Simulation summary

Y2AgIn (P4/mmm)
functional: DFT-r2SCAN
remark: metallic, and in good metals electrons carry most of the heat
K/G: 2.16
longitudinal speed of sound: 4.08 km/s
shear sound velocity: 2.18 km/s
Debye-averaged speed of sound: 2.43 km/s
T_D: 246 K
theoretical minimum κ_L: 0.54 W m-1 K-1

Er5B2O6F9 (C2/c)
functional: DFT-r2SCAN
K/G: 2.17
longitudinal speed of sound: 5.37 km/s
shear sound velocity: 2.87 km/s
Debye-averaged speed of sound: 3.20 km/s
T_D: 428 K
theoretical minimum κ_L: 1.2 W m-1 K-1

CrY6Ge2S14 (P1)
functional: DFT-r2SCAN
K/G: 2.21
longitudinal speed of sound: 5.07 km/s
shear sound velocity: 2.69 km/s
Debye-averaged speed of sound: 3.01 km/s
T_D: 324 K
theoretical minimum κ_L: 0.76 W m-1 K-1

RuCuO3 (Im-3)
functional: DFT-r2SCAN
remark: metallic, and in good metals electrons carry most of the heat
K/G: 2.68
longitudinal speed of sound: 7.18 km/s
shear sound velocity: 3.58 km/s
Debye-averaged speed of sound: 4.02 km/s
T_D: 555 K
theoretical minimum κ_L: 1.7 W m-1 K-1

Pt2ZrScLa2 (Ibam)
functional: DFT-r2SCAN
remark: metallic, and in good metals electrons carry most of the heat
K/G: 3.93
longitudinal speed of sound: 3.60 km/s
shear sound velocity: 1.57 km/s
Debye-averaged speed of sound: 1.77 km/s
T_D: 180 K
theoretical minimum κ_L: 0.43 W m-1 K-1

C11H21NO4 (P21)
functional: r2SCAN+rVV10
K/G: 1.73
longitudinal speed of sound: 4.10 km/s
shear sound velocity: 2.35 km/s
Debye-averaged speed of sound: 2.61 km/s
T_D: 393 K
theoretical minimum κ_L: 1.3 W m-1 K-1

InZn2Ba3 (P4/mmm)
functional: DFT-r2SCAN
remark: metallic, and in good metals electrons carry most of the heat
K/G: 1.50
longitudinal speed of sound: 2.93 km/s
shear sound velocity: 1.74 km/s
Debye-averaged speed of sound: 1.93 km/s
T_D: 175 K
theoretical minimum κ_L: 0.33 W m-1 K-1

dicalcium plumbide (Pnma)
functional: DFT-r2SCAN
K/G: 1.70
longitudinal speed of sound: 3.37 km/s
shear sound velocity: 1.93 km/s
Debye-averaged speed of sound: 2.15 km/s
T_D: 200 K
theoretical minimum κ_L: 0.39 W m-1 K-1

Ni2FeV3P6O24 (P1)
functional: r2SCAN+U
K/G: 2.58
longitudinal speed of sound: 8.06 km/s
shear sound velocity: 4.07 km/s
Debye-averaged speed of sound: 4.57 km/s
T_D: 597 K
theoretical minimum κ_L: 1.7 W m-1 K-1

AgAu6In (Amm2)
functional: DFT-r2SCAN
remark: metallic, and in good metals electrons carry most of the heat
K/G: 7.55
longitudinal speed of sound: 3.11 km/s
shear sound velocity: 1.04 km/s
Debye-averaged speed of sound: 1.19 km/s
T_D: 135 K
theoretical minimum κ_L: 0.42 W m-1 K-1

Sn3ZnRh4La2 (P-4m2)
functional: DFT-r2SCAN
remark: metallic, and in good metals electrons carry most of the heat
K/G: 5.67
longitudinal speed of sound: 4.08 km/s
shear sound velocity: 1.54 km/s
Debye-averaged speed of sound: 1.75 km/s
T_D: 189 K
theoretical minimum κ_L: 0.52 W m-1 K-1

Ca5Mg4Zn (P4/mmm)
functional: DFT-r2SCAN
remark: metallic, and in good metals electrons carry most of the heat
K/G: 1.73
longitudinal speed of sound: 4.95 km/s
shear sound velocity: 2.83 km/s
Debye-averaged speed of sound: 3.14 km/s
T_D: 302 K
theoretical minimum κ_L: 0.61 W m-1 K-1

Zr2ScB6 (P6/mmm)
functional: DFT-r2SCAN
remark: metallic, and in good metals electrons carry most of the heat
K/G: 0.98
longitudinal speed of sound: 10.1 km/s
shear sound velocity: 6.63 km/s
Debye-averaged speed of sound: 7.26 km/s
T_D: 997 K
theoretical minimum κ_L: 2.8 W m-1 K-1

Fe2SiO4 (Pnma)
functional: r2SCAN+U
K/G: 3.01
longitudinal speed of sound: 6.75 km/s
shear sound velocity: 3.24 km/s
Debye-averaged speed of sound: 3.64 km/s
T_D: 487 K
theoretical minimum κ_L: 1.5 W m-1 K-1
experiment: longitudinal speed of sound 6.839 km/s (olivine, single crystal, 298 K, Hill average of single-crystal constants, resonance), transverse speed of sound 3.49 km/s (fayalite (olivine)), mean speed of sound 3.786 km/s (measured elastic constants), Debye temperature 507 K (single crystal, from elastic constants, mean sound speed from measured single-crystal elastic constants)

TlHoS2 (R-3m)
functional: r2SCAN+rVV10
K/G: 1.74
longitudinal speed of sound: 3.67 km/s
shear sound velocity: 2.10 km/s
Debye-averaged speed of sound: 2.33 km/s
T_D: 236 K
theoretical minimum κ_L: 0.51 W m-1 K-1

Zr2BaF10 (C2/c)
functional: DFT-r2SCAN
K/G: 2.51
longitudinal speed of sound: 3.78 km/s
shear sound velocity: 1.93 km/s
Debye-averaged speed of sound: 2.16 km/s
T_D: 258 K
theoretical minimum κ_L: 0.69 W m-1 K-1

IrSe2F (C2/m)
functional: DFT-r2SCAN
K/G: 2.08
longitudinal speed of sound: 3.98 km/s
shear sound velocity: 2.15 km/s
Debye-averaged speed of sound: 2.40 km/s
T_D: 269 K
theoretical minimum κ_L: 0.65 W m-1 K-1

Zr4GaC2As (P-6m2)
functional: DFT-r2SCAN
remark: metallic, and in good metals electrons carry most of the heat
K/G: 1.59
longitudinal speed of sound: 6.42 km/s
shear sound velocity: 3.75 km/s
Debye-averaged speed of sound: 4.16 km/s
T_D: 485 K
theoretical minimum κ_L: 1.2 W m-1 K-1

Sn2Sr3S7 (Pbam)
functional: DFT-r2SCAN
K/G: 1.70
longitudinal speed of sound: 4.50 km/s
shear sound velocity: 2.58 km/s
Debye-averaged speed of sound: 2.87 km/s
T_D: 293 K
theoretical minimum κ_L: 0.63 W m-1 K-1

BaW2O6 (C2/m)
functional: r2SCAN+U
K/G: 2.81
longitudinal speed of sound: 4.34 km/s
shear sound velocity: 2.14 km/s
Debye-averaged speed of sound: 2.40 km/s
T_D: 285 K
theoretical minimum κ_L: 0.77 W m-1 K-1

Al7Cu2Co (P4/mnc)
functional: DFT-r2SCAN
remark: metallic, and in good metals electrons carry most of the heat
K/G: 1.69
longitudinal speed of sound: 7.14 km/s
shear sound velocity: 4.11 km/s
Debye-averaged speed of sound: 4.56 km/s
T_D: 560 K
theoretical minimum κ_L: 1.5 W m-1 K-1

VZrO4 (P21/c)
functional: r2SCAN+U
K/G: 2.11
longitudinal speed of sound: 8.52 km/s
shear sound velocity: 4.59 km/s
Debye-averaged speed of sound: 5.12 km/s
T_D: 680 K
theoretical minimum κ_L: 2.0 W m-1 K-1

Al6Ga2Mg (C2/m)
functional: DFT-r2SCAN
remark: metallic, and in good metals electrons carry most of the heat
K/G: 2.68
longitudinal speed of sound: 5.63 km/s
shear sound velocity: 2.81 km/s
Debye-averaged speed of sound: 3.15 km/s
T_D: 367 K
theoretical minimum κ_L: 0.96 W m-1 K-1

silica (I-42d)
functional: DFT-r2SCAN
K/G: 0.80
longitudinal speed of sound: 5.54 km/s
shear sound velocity: 3.79 km/s
Debye-averaged speed of sound: 4.13 km/s
T_D: 499 K
theoretical minimum κ_L: 1.2 W m-1 K-1
experiment: SiO2 (C2/c): mean speed of sound 5.042 km/s (measured elastic constants); SiO2 (amorphous): Debye temperature 495 K (from elastic constants); SiO2 (amorphous, fused quartz): longitudinal speed of sound 5.96 km/s; SiO2 (amorphous, vitreous silica): transverse speed of sound 3750 m/s (ultrasonics)

Rh2La2Ca (P4/mbm)
functional: DFT-r2SCAN
remark: metallic, and in good metals electrons carry most of the heat
K/G: 4.01
longitudinal speed of sound: 3.57 km/s
shear sound velocity: 1.54 km/s
Debye-averaged speed of sound: 1.74 km/s
T_D: 177 K
theoretical minimum κ_L: 0.43 W m-1 K-1

AuPdTiMg (F-43m)
functional: DFT-r2SCAN
remark: metallic, and in good metals electrons carry most of the heat
K/G: 3.18
longitudinal speed of sound: 4.47 km/s
shear sound velocity: 2.10 km/s
Debye-averaged speed of sound: 2.37 km/s
T_D: 278 K
theoretical minimum κ_L: 0.75 W m-1 K-1

SnInRh4Mg2 (P4/mmm)
functional: DFT-r2SCAN
remark: metallic, and in good metals electrons carry most of the heat
K/G: 1.86
longitudinal speed of sound: 5.44 km/s
shear sound velocity: 3.04 km/s
Debye-averaged speed of sound: 3.39 km/s
T_D: 404 K
theoretical minimum κ_L: 1.0 W m-1 K-1

MnCa2GeO6 (P21/c)
functional: r2SCAN+U
K/G: 1.73
longitudinal speed of sound: 8.41 km/s
shear sound velocity: 4.80 km/s
Debye-averaged speed of sound: 5.34 km/s
T_D: 729 K
theoretical minimum κ_L: 2.1 W m-1 K-1

Mo4W4V3 (C2/m)
functional: DFT-r2SCAN
remark: metallic, and in good metals electrons carry most of the heat
K/G: 2.31
longitudinal speed of sound: 5.79 km/s
shear sound velocity: 3.04 km/s
Debye-averaged speed of sound: 3.40 km/s
T_D: 409 K
theoretical minimum κ_L: 1.1 W m-1 K-1

C12H6F2N2O4Zn (Fdd2)
functional: r2SCAN+rVV10
K/G: 2.42
longitudinal speed of sound: 3.85 km/s
shear sound velocity: 1.99 km/s
Debye-averaged speed of sound: 2.23 km/s
T_D: 302 K
theoretical minimum κ_L: 0.90 W m-1 K-1

AmCr2NaO8 (I-4m2)
functional: DFT-r2SCAN
K/G: 2.55
longitudinal speed of sound: 4.78 km/s
shear sound velocity: 2.42 km/s
Debye-averaged speed of sound: 2.72 km/s
T_D: 337 K
theoretical minimum κ_L: 0.93 W m-1 K-1

Sc3In7 (C2/m)
functional: DFT-r2SCAN
remark: metallic, and in good metals electrons carry most of the heat
K/G: 1.84
longitudinal speed of sound: 4.11 km/s
shear sound velocity: 2.31 km/s
Debye-averaged speed of sound: 2.57 km/s
T_D: 270 K
theoretical minimum κ_L: 0.61 W m-1 K-1